DFT results

RDP (rubidium dihydrogen phosphate) [I-42d] by DFT (LDA) -> C33 70.5 GPa, C44 11.9 GPa, C66 6.1 GPa; vs expt.: C33 = 52.96 GPa (tetragonal, single crystal, 293 K), C44 = 10.6 GPa (single crystal), C66 = 3.5 GPa (tetragonal, single crystal, 298 K)
GaTi₂ [P6₃/mmc] by DFT (r2SCAN) -> C33 239.6 GPa, C44 75.86 GPa, VRH Poisson's ratio 0.267, polycrystalline longitudinal elastic wave velocity vl 6.266 km s⁻¹, transverse acoustic velocity vT in polycrystalline form 3.534 km s⁻¹, θD from elastic constants 464.7 K
MgBe3Se4 [P63mc] by DFT (PBEsol) -> C33 136.3 GPa, C44 30.31 GPa, frequency of the highest optical mode at Γ in the computed cell 531.0 cm^-1, mixing energy relative to MgSe and BeSe in the P63mc structure 51.49 meV/atom, VRH Poisson's ratio 0.289, polycrystalline longitudinal elastic wave velocity vl 5.340 km s⁻¹
TiZr₃Hf₂N₆ [P-62m] by DFT (PBEsol) -> C33 559.6 GPa, C44 123.7 GPa, VRH Poisson's ratio 0.252, polycrystalline longitudinal elastic wave velocity vl 7.186 km s⁻¹, transverse acoustic velocity vT in polycrystalline form 4.139 km s⁻¹, θD from elastic constants 610.2 K
BiSc₂O₂ [I4/mmm] by DFT (r2SCAN) -> C33 135.8 GPa, C44 16.86 GPa, VRH Poisson's ratio 0.315, polycrystalline longitudinal elastic wave velocity vl 4.563 km s⁻¹, transverse acoustic velocity vT in polycrystalline form 2.371 km s⁻¹, θD from elastic constants 306.5 K
Ga₂ZnMgBa [I-4m2] by DFT (PBEsol) -> C33 78.20 GPa, C44 38.36 GPa, VRH Poisson's ratio 0.219, polycrystalline longitudinal elastic wave velocity vl 4.135 km s⁻¹, transverse acoustic velocity vT in polycrystalline form 2.480 km s⁻¹, θD from elastic constants 287.2 K
Zn4SSe2Te [I-4] by DFT (r2SCAN) -> C33 87.78 GPa, C44 40.69 GPa, VRH Poisson's ratio 0.297, polycrystalline longitudinal elastic wave velocity vl 4.465 km s⁻¹, transverse acoustic velocity vT in polycrystalline form 2.401 km s⁻¹, θD from elastic constants 279.6 K
BaPbTe2 [P4/mmm] by DFT (r2SCAN) -> C33 83.40 GPa, C44 9.85 GPa, VRH Poisson's ratio 0.274, polycrystalline longitudinal elastic wave velocity vl 3.083 km s⁻¹, transverse acoustic velocity vT in polycrystalline form 1.719 km s⁻¹, θD from elastic constants 167.0 K
manganese tetraboride (MnB₄) [P2₁/c] by RPBE -> C33 514 GPa, C44 229 GPa, C66 223 GPa
PdNbGe [I4/mmm] by DFT (PBEsol) -> C33 361.8 GPa, C44 67.07 GPa, direction-averaged Drude plasma frequency 2.659 eV, Drude ħω_p (ab-plane component) 2.669 eV, intraband plasma energy for polarisation parallel to the c axis 2.639 eV, directionally averaged resistivity–mean free path product 23.43 10⁻¹⁶ Ω m²
calcium tungstate (CaWO₄) [I4₁/a] by BLYP -> C33 107 GPa, C44 26.9 GPa, C66 32.4 GPa; vs expt.: C33 = 128 GPa (single crystal, 293 K), C44 = 34 GPa (single crystal, 293 K), C66 = 38.7 GPa (tetragonal, single crystal, 298 K)
Au₃Sc₅ [P4/mmm] by DFT (PBEsol) -> C33 90.67 GPa, C44 49.64 GPa, VRH Poisson's ratio 0.325, polycrystalline longitudinal elastic wave velocity vl 3.917 km s⁻¹, transverse acoustic velocity vT in polycrystalline form 1.995 km s⁻¹, θD from elastic constants 243.8 K
312 MAX phase Ti₃GeC₂ by HSEsol -> C33 384 GPa, C44 158 GPa, C66 152 GPa
potassium tetracyanozincate (K₂Zn(CN)₄) [Fd-3m] by BLYP -> C33 23.4 GPa, C44 4.4 GPa, C66 4.4 GPa
ordered Hf₂In₀.₅Al₀.₅ [P-6m2] by hybrid DFT (HSE06) -> C33 222.4 GPa, C44 63.70 GPa, VRH Poisson's ratio 0.282, polycrystalline longitudinal elastic wave velocity vl 4.123 km s⁻¹, transverse acoustic velocity vT in polycrystalline form 2.273 km s⁻¹, θD from elastic constants 273.8 K
Zn₄CaSi₃ [P4/mmm] by DFT (PBEsol) -> C33 116.1 GPa, C44 46.41 GPa, VRH Poisson's ratio 0.336, polycrystalline longitudinal elastic wave velocity vl 5.040 km s⁻¹, transverse acoustic velocity vT in polycrystalline form 2.504 km s⁻¹, θD from elastic constants 324.6 K
CaNaSbCl₆ [P312] by DFT (PBEsol) -> C33 19.66 GPa, C44 7.10 GPa, VRH Poisson's ratio 0.323, polycrystalline longitudinal elastic wave velocity vl 3.265 km s⁻¹, transverse acoustic velocity vT in polycrystalline form 1.670 km s⁻¹, θD from elastic constants 184.2 K
PbPdBaSi₂ [I4mm] by DFT (PBEsol) -> C33 114.3 GPa, C44 38.84 GPa, VRH Poisson's ratio 0.293, polycrystalline longitudinal elastic wave velocity vl 4.033 km s⁻¹, transverse acoustic velocity vT in polycrystalline form 2.181 km s⁻¹, θD from elastic constants 256.2 K
1T-vanadium diselenide by PBE+D3 -> C33 47.7 GPa, C44 24.2 GPa, C66 58.9 GPa
Al₂Ga₄BSb₇ [R3m] by DFT (PBEsol) -> C33 117.6 GPa, C44 28.80 GPa, VRH Poisson's ratio 0.261, empirically estimated Vickers hardness 4.813 GPa, polycrystalline longitudinal elastic wave velocity vl 4.346 km s⁻¹, transverse acoustic velocity vT in polycrystalline form 2.471 km s⁻¹
α-bismuth triborate by AM05 (remark: it relaxed far from the starting structure) -> C33 120 GPa, C44 6.3 GPa, C66 64.4 GPa
AlCdRh₄Sc₂ [P4/mmm], same cell size and shape as Sc₂Rh₄TlAl by DFT (PBEsol) -> C33 234.5 GPa, C44 82.12 GPa, VRH Poisson's ratio 0.297, polycrystalline longitudinal elastic wave velocity vl 5.451 km s⁻¹, transverse acoustic velocity vT in polycrystalline form 2.928 km s⁻¹, θD from elastic constants 390.3 K
HfTiN2O [I4mm] by DFT (r2SCAN) -> C33 277.0 GPa, C44 23.93 GPa, VRH Poisson's ratio 0.378, polycrystalline longitudinal elastic wave velocity vl 6.394 km s⁻¹, transverse acoustic velocity vT in polycrystalline form 2.832 km s⁻¹, θD from elastic constants 380.4 K
tetragonal zircon bismuth vanadate by DFT (PBE) -> C33 261 GPa, C44 34.6 GPa, C66 11.0 GPa
Ni2AuAl [P4/mmm] by hybrid DFT (HSE06) -> C33 256.7 GPa, C44 124.8 GPa, VRH Poisson's ratio 0.293, polycrystalline longitudinal elastic wave velocity vl 5.198 km s⁻¹, transverse acoustic velocity vT in polycrystalline form 2.813 km s⁻¹, θD from elastic constants 400.2 K
YSc3C2 [R-3m] by DFT (PBEsol) -> C33 114.1 GPa, C44 17.38 GPa, frequency of the highest optical mode at Γ in the computed cell 558.8 cm^-1, mixing energy relative to Y₂C and Sc₂C in the R-3m structure 16.85 meV/atom, VRH Poisson's ratio 0.289, polycrystalline longitudinal elastic wave velocity vl 5.791 km s⁻¹
TiNb₂SiC₄ [P3m1] by DFT (PBEsol) -> C33 187.2 GPa, C44 58.88 GPa, VRH Poisson's ratio 0.381, polycrystalline longitudinal elastic wave velocity vl 7.073 km s⁻¹, transverse acoustic velocity vT in polycrystalline form 3.106 km s⁻¹, θD from elastic constants 447.6 K
IrV₂Ti [P4₂/mmc] by DFT (PBEsol) -> C33 372.6 GPa, C44 91.21 GPa, VRH Poisson's ratio 0.305, polycrystalline longitudinal elastic wave velocity vl 6.002 km s⁻¹, transverse acoustic velocity vT in polycrystalline form 3.182 km s⁻¹, θD from elastic constants 441.2 K
B₇N₄P₃ [I-4m2] by GFN1-xTB (tight binding) -> C33 492.0 GPa, C44 232.7 GPa, VRH Poisson's ratio 0.184, empirically estimated Vickers hardness 31.41 GPa, polycrystalline longitudinal elastic wave velocity vl 12.92 km s⁻¹, transverse acoustic velocity vT in polycrystalline form 8.040 km s⁻¹
zirconium silicon sulfide (ZrSiS) [P4/nmm] by HSEsol -> C33 261 GPa, C44 98.9 GPa, C66 144 GPa
LaLiNCl [R3m] by DFT (PBEsol) -> C33 70.72 GPa, C44 7.88 GPa, VRH Poisson's ratio 0.361, polycrystalline longitudinal elastic wave velocity vl 4.033 km s⁻¹, transverse acoustic velocity vT in polycrystalline form 1.880 km s⁻¹, θD from elastic constants 234.1 K
gray As [R-3m] by optB86b-vdW -> C33 43.1 GPa, C44 42.5 GPa, C66 46.0 GPa; vs expt.: C33 = 58.7 GPa (trigonal, single crystal, 298 K), C44 = 22.6 GPa (α-As), C66 = 50 GPa (single crystal, ultrasonic pulse echo)